DFT results

monoclinic CsGaTiO₄ (Cm) by r²SCAN shifted to the HSE06 gap => refractive index at 589 nm (along b) 1.74, refractive index at 589 nm (at 8° from a) 1.76, refractive index at 589 nm (nearly perpendicular to the ab plane) 1.76; vs observed: CsGaTiO4 (alloy, Pbcm): refractive index 1.75 (at 589 nm, least principal value, immersion)
monoclinic C₈H₁₂Ag₂FeN₄O₂S₂ (P2₁/c) by r²SCAN+rVV10 shifted to the HSE06 gap => refractive index at 589 nm (at 5° from c) 1.76, refractive index at 589 nm (along b) 1.94, refractive index at 589 nm (nearly perpendicular to the bc plane) 1.98
monoclinic AgGa₂Br₈ (C2/m) by r²SCAN+rVV10 shifted to the HSE06 gap => refractive index at 589 nm (at 8° from a) 1.84, refractive index at 589 nm (along b) 2.33, refractive index at 589 nm (nearly perpendicular to the ab plane) 2.08
orthorhombic Sr₉Cr₅O₁₈ (Cmc2₁) by r²SCAN+U shifted to the HSE06 gap => refractive index at 589 nm (along a) 2.13, refractive index at 589 nm (along b) 2.11, refractive index at 589 nm (along c) 2.10
monoclinic C₈H₇BrO₄ (P2₁/c) by r²SCAN+rVV10 shifted to the HSE06 gap => refractive index at 589 nm (at 35° from c) 1.59, refractive index at 589 nm (at 45° from a) 2.00, refractive index at 589 nm (along b) 2.28
monoclinic Rb₂UO₂F₄ (C2/m) by r²SCAN shifted to the HSE06 gap+SOC => refractive index at 589 nm (at 36° from c) 1.52, refractive index at 589 nm (along b) 1.55, refractive index at 589 nm (at 38° from a) 1.68
Mn2ScO4 (Imma) by r²SCAN+U shifted to the HSE06 gap => refractive index at 589 nm (along a) 2.36, refractive index at 589 nm (along b) 2.37, refractive index at 589 nm (along c) 2.25
trigonal RbHgScF₆ (P312) by r²SCAN shifted to the HSE06 gap => refractive index at 589 nm (across c) 1.49, refractive index at 589 nm (along c) 1.45